Computed values

Q: What does r2SCAN+rVV10 give for C17H14N2O3 in P-1?
A: The volume per atom is 9 A^3/atom.

Q: What does r²SCAN give for SrCu2O2 in I41/amd ((100)-plane biaxial strain: -1%)?
A: The volume per atom is 15 A^3/atom.

Q: What does SevenNet-0+D3(BJ) (machine-learned potential) give for KGaGe in P63/mmc?
A: The volume per atom is 28 A^3/atom.

Task: estimate the r2SCAN+rVV10 result for Pd4BiSb12 in Im-3.
Answer: volume per atom 25 A^3/atom

Task: estimate the r²SCAN result for Ba2RhAuGa in P4/nmm.
Answer: volume per atom 31 A^3/atom

Task: estimate the HSE result for chalcopyrite ZnSnN2 ((001)-plane biaxial strain: -1%).
Answer: volume per atom 13 A^3/atom

Q: What does r²SCAN give for BaPtGaSn2 in I4mm?
A: The volume per atom is 25 A^3/atom.

Task: estimate the r²SCAN result for MgTi36InSi16N18 in Pm.
Answer: volume per atom 12 A^3/atom

Q: What does r2SCAN+rVV10 give for Rb2K2ZnP2 in R-3m?
A: The volume per atom is 36 A^3/atom.

Task: estimate the r2SCAN+U result for VPO4 in P63mc.
Answer: volume per atom 20 A^3/atom
Experimentally, VPO4 (Cmcm) has a volume of 10.65 Å³/atom (diffraction).

Q: What does HSE give for La2Ge2Se in R-3m (at 4 GPa)?
A: The volume per atom is 25 A^3/atom.

Task: estimate the r2SCAN+rVV10 result for Ca2ErPaSb4 in P2/m.
Answer: volume per atom 31 A^3/atom

Q: What does r²SCAN give for Hf4AlSnC2 in P-6m2?
A: The volume per atom is 17 A^3/atom.

Task: estimate the r²SCAN result for ordered Ta0.5Nb0.5V2 in F-43m.
Answer: volume per atom 15 A^3/atom

Q: What does r²SCAN give for BaTi4Cu2 in P4/mmm?
A: The volume per atom is 22 A^3/atom.

Q: What does HSE06+D3 give for CaMgAsCl in R-3m?
A: The volume per atom is 25 A^3/atom.

Q: What does r2SCAN+rVV10 give for CePuH2I4 in P-6m2?
A: The volume per atom is 28 A^3/atom.

Q: What does MACE-MPA-0 (machine-learned potential) give for Zn3V2O8 in R-3m (+1% biaxial strain in the (0001) plane)?
A: The volume per atom is 12 A^3/atom.

Task: estimate the r²SCAN result for Ru2B3 in P63/mmc.
Answer: volume per atom 9 A^3/atom
In the lab, it shows a volume of 9.36 Å³/atom (diffraction).

Task: estimate the r²SCAN result for otavite (CdCO3) (6 GPa).
Answer: volume per atom 11 A^3/atom
In experiments on CdCO3 (R-3c) at ambient pressure, the volume is 11.39 Å³/atom (diffraction).

Q: What does r2SCAN+rVV10 give for Na2MgZr2Te6 in C2/m?
A: The volume per atom is 30 A^3/atom.

Task: estimate the r2SCAN+rVV10 result for Ba2MnPuS5 in Cmc21.
Answer: volume per atom 26 A^3/atom

Q: What does r²SCAN give for Mg4Cu in P4/mbm?
A: The volume per atom is 20 A^3/atom.

Task: estimate the r2SCAN+rVV10 result for BaCuCmTe3 in Cmcm.
Answer: volume per atom 32 A^3/atom

Q: What does r²SCAN give for HoCo2Ge2 in I4/mmm?
A: The volume per atom is 16 A^3/atom.

Task: estimate the r²SCAN result for MgAs4 in P21/c.
Answer: volume per atom 23 A^3/atom
In the lab, MgAs4 (P41212) shows a volume of 22.91 Å³/atom (diffraction).

Q: What does r2SCAN+U give for Li4CuP6O18 in P1?
A: The volume per atom is 13 A^3/atom.

Task: estimate the r2SCAN-L result for AgInSe2 in R-3m (+1.5% [1-100] uniaxial strain).
Answer: volume per atom 23 A^3/atom
In experiments on unstrained AgInSe2 (I-42d), the volume is 27.27 Å³/atom (diffraction).

Q: What does r2SCAN+rVV10 give for Tl5BiSe4 in C2/m?
A: The volume per atom is 31 A^3/atom.

Q: What does r²SCAN give for Zn2Cd2S2SeTe in P-4 ((2+2) SL)?
A: The volume per atom is 25 A^3/atom.

Q: What does r²SCAN give for CaLaPd4Al2 in P-6m2?
A: The volume per atom is 20 A^3/atom.

Task: estimate the r2SCAN+rVV10 result for Na6ICl5 in C2/m.
Answer: volume per atom 23 A^3/atom